DFT results

| crystal | space group | case | functional | remark | result | experimental value |
|---|---|---|---|---|---|---|
| SiN2 | Pa-3, #205 | - | evGW0 | - | theoretical band gap E_g 7.46 eV | - |
| FeMgF6 | R-3, #148 | +1.6% biaxial strain parallel to (0001) | DFT (PBEsol) | doubtful: two programs disagree under PBEsol | volume 13.0 A^3/atom | - |
| Cd5Mg2Te7 | R3m, #160 | - | HSE06 hybrid DFT | - | theoretical largest gap near E_F 1.845 eV; theoretical highest occupied to lowest unoccupied eigenvalue gap 1.845 eV | - |
| Cr3KS3 | P6_3/m, #176 | - | r²SCAN shifted to the HSE06 gap | - | refractive index for 589 nm light polarised normal to the c axis 2.64; index of refraction for c-polarized light (589 nm) 4.61 | - |
| Ga2K3As2 | Immm, #71 | - | r²SCAN+rVV10 | - | average Bader volume per K atom 23.2 Å³; average Bader volume per Ga atom 24.6 Å³; average Bader volume per As atom 42.0 Å³ | - |
| Sn4InCo | C2/c, #15 | - | r2SCAN meta-GGA | - | magnetization 0.064 T; spin polarization of the density of states at the Fermi level -10 % | - |
| HfSc5C4 | C2/m, #12 | - | r2SCAN meta-GGA | - | resistivity–mean free path product along the worst axis 107 ×10⁻¹⁶ Ω m²; spin polarization of the current 8 % | - |
| C2H8N10 | P21/c | - | r²SCAN+rVV10 | - | theoretical direct gap E_g^dir 4.75 eV | - |
| TiS3 | Cmcm, #63 | -1.5% biaxial strain parallel to (010) | r²SCAN+rVV10 | - | volume 18.4 A^3/atom | unstrained TiS3 (P21/m): volume 18.12 Å³/atom (293 K, diffraction) |
| Cu8O11 | Fdd2 | - | r2SCAN meta-GGA | - | ρ 6.02 g cm⁻³; formation energy with respect to competing phases 24 meV/atom; atomisation energy per atom 3.92 eV atom⁻¹; DOS at E_F 0.27 per eV per atom | - |
| MgIrZnSi | P-3m1 | - | r2SCAN meta-GGA | - | absorption cross section per unit volume of a small sphere in water from 400 to 700 nm 13 μm²/μm³; absorption cross section per unit volume of a small sphere in water from 700 to 1350 nm 5.8 μm²/μm³ | - |
| C38H32F2N2Si2 | P-1, #2 | - | r²SCAN+rVV10 | - | per-atom electron population of the occupied N(2p) states 3.1; centroid of the occupied N 2p PDOS (E_VBM = 0) -4.13 eV; per-atom electron population of the occupied H(1s) states 0.7; centroid of the occupied H 1s PDOS (E_VBM = 0) -5.41 eV; per-atom electron population of the occupied Si(3p) states 1.4; centroid of the occupied Si 3p PDOS (E_VBM = 0) -4.21 eV | - |
| LaFeC2 | P41 | - | r2SCAN meta-GGA | - | magnetic moment per atom 0.00 μ_B/atom | - |
| Cd2Na14O9 | P-3, #147 | interstitial hydrogen, under the most favorable growth conditions for the defect | r²SCAN with HSE06 band edges | - | formation energy at the VBM for charge state +1 -1.53 eV; formation energy at the VBM for charge state 0 1.27 eV; formation energy at the VBM for charge state -1 4.60 eV | - |
| Ca3SbP | Cmcm | - | r²SCAN+rVV10 | - | average Bader volume per Ca atom 16.0 Å³; average Bader volume per Sb atom 56.2 Å³; average Bader volume per P atom 44.3 Å³ | - |
| Pu2YNa3Se6 | C2/m, #12 | - | r²SCAN+rVV10 | - | magnetic moment per atom 0.83 μ_B/atom | - |
| La4Bi2SeS | Imma | - | r²SCAN+rVV10 | - | unscreened Drude ħω_p 2.86 eV; lowest-energy plasmon 10.52 eV; solar absorptivity of the opaque material 64 %; visible light transmission (VLT) through a 10 nm film 48 %; width of the hyperbolic region 0.00 eV; absorptive part ε_2 of the interband dielectric function averaged from 800 to 2500 nm 7.6 | - |
| NaFeSe2O8 | C2/m, #12 | - | r²SCAN+U | - | CBM effective mass 9.50 m0 | - |
| a-FeCoTa (atomic ratio Fe:Co:Ta = 51:34:15) | - | - | r2SCAN meta-GGA | a learned potential made the glass; some cells are partly ordered | c_v (harmonic, 100 K) 0.189 J/(g K); c_v (harmonic, 150 K) 0.249 J/(g K); c_v (harmonic, 200 K) 0.279 J/(g K); c_v (harmonic, 250 K) 0.295 J/(g K); c_v (harmonic, 300 K) 0.304 J/(g K); c_v (harmonic, 400 K) 0.314 J/(g K) | - |
| cubic BeSe(110) with a tetragonal ZrO2(100) overlayer | - | - | r²SCAN+rVV10 | - | work of separation (WoS) 1.74 J m⁻²; shortest distance across the interface 1.59 Å; interface dipole potential step ΔV -2.56 eV | - |
| ZrSe3 | P21/m | Zn substituting for Se (site 2 of 3), 1 in 24 | rVV10 | - | near-Fermi-level density of states (DOS, window half-width ≈ 0.4 eV) 0.137 states/eV per atom | - |
| ZnSrO2 | P3_121, #152 | - | r2SCAN meta-GGA | - | powder SHG coefficient 2.13 pm/V; largest nonlinear optical coefficient d with fundamental and second harmonic polarised in the same direction 3.09 pm/V; Miller's delta 0.116 pm/V | - |
| cubic BaZrO3 | Pm-3m | -1% biaxial strain in the (110) plane | SevenNet-l3i5+D3(BJ) (machine-learned potential) | - | volume 15.0 A^3/atom | unstrained BaZrO3 (Pm-3m): volume 14.73 Å³/atom (diffraction) |
| Ni5Co5Fe2 | C2/m, #12 | -1% biaxial strain parallel to (010) | EAM (force field) | - | strain-induced change in total energy 1.126 meV/atom; average in-plane stress (σ_xx + σ_yy)/2 (tensile > 0) -1.724 GPa | - |
| PtMgSr | Pnma, #62 | - | r2SCAN meta-GGA | without LO-TO splitting | ω_max(Γ) 245 cm^-1 | - |
| HfMnAu4 | C2/m | - | r2SCAN meta-GGA | - | free-carrier plasma frequency 4.46 eV; root-mean-square Fermi velocity 6.56 ×10⁵ m/s; λ × ρ_0 17.3 ×10⁻¹⁶ Ω m²; minimum plasma frequency 3.38 eV; plasma frequency along the direction where it is highest 4.98 eV; best-axis ρλ 14.2 ×10⁻¹⁶ Ω m² | - |
| Al2FeMgLa | P4/mmm, #123 | - | r2SCAN meta-GGA | - | iron electric field gradient (EFG) asymmetry parameter 0.00; principal component of the electric field gradient at the aluminum site -4.51 ×10²¹ V/m²; aluminum electric field gradient (EFG) asymmetry parameter 0.39; Al quadrupolar coupling constant C_Q (absolute value) 16.0 MHz; highest Al NQR frequency 4.67 MHz | - |
| Mg2Er contact to CdS(0001) | - | - | r²SCAN with HSE06 band edges | this method failed its lab check; 4f levels left out | electron barrier height -0.65 eV; hole barrier height 2.81 eV | - |
| Zn2PtSr | R-3m, #166 | - | r2SCAN meta-GGA | - | Zn quadrupolar coupling constant C_Q (absolute value) 29.6 MHz; highest Zn NQR frequency 8.87 MHz | - |
| LaAgO3 | Pbcm | - | r²SCAN + spin-orbit coupling | - | VB spin splitting 0.00 meV; linear-in-k valence-band spin-splitting parameter 0.00 eV Å; conduction-band spin splitting 0.00 meV; conduction-band spin-splitting coefficient α 0.00 eV Å | - |
| Cr2MnK2Se6 | C2/m, #12 | - | r²SCAN+rVV10 | - | magnetic Curie temperature 88 K; magnetic transition temperature from mean-field theory (MFT) 289 K; Weiss temperature 286 K | - |
| NbN | I4_1md, #109 | - | r2SCAN meta-GGA | - | Nb–N nearest-neighbor distance 2.22 Å | - |